When Ga8As7P [F-43m] is calculated with DFT-r2SCAN, the electron-phonon contribution to the band gap temperature coefficient at 300 K (fixed lattice) is -0.27 meV/K, the electron-phonon zero-point renormalization of the band gap (fixed lattice) is -38 meV and the constant-volume vibrational band-gap renormalisation at 300 K is -98 meV. When MgZn3S4 [P-43m] is calculated with DFT-r2SCAN, the electron-phonon contribution to the band gap temperature coefficient at 300 K (fixed lattice) is -0.49 meV/K, the electron-phonon zero-point renormalization of the band gap (fixed lattice) is -126 meV and the constant-volume vibrational band-gap renormalisation at 300 K is -222 meV. When Hf2TiO6 [P4_2/mnm] is calculated with DFT-r2SCAN, the implicit (volume expansion) part of the temperature derivative of the energy gap at 300 K is -0.05 meV/K, the band gap shift due to zero-point lattice expansion is -25 meV and the implicit (lattice dilation) shift of Eg at 300 K from its static-lattice value is -32 meV. When magnesium metasilicate post-perovskite is calculated with DFT-r2SCAN, the dE_g/dT at 300 K is -1.05 meV/K, the zero-point motion correction to the bandgap is -928 meV, the band gap renormalization at 300 K is -1078 meV, the thermal shift of the energy gap on going from 0 to 300 K is -150 meV and the orientationally averaged clamped-ion permittivity is 3.20. As measured, MgSiO3 (Pbca) has an electronic permittivity of 2.69 (along b, 60 K, polarised infrared reflectance).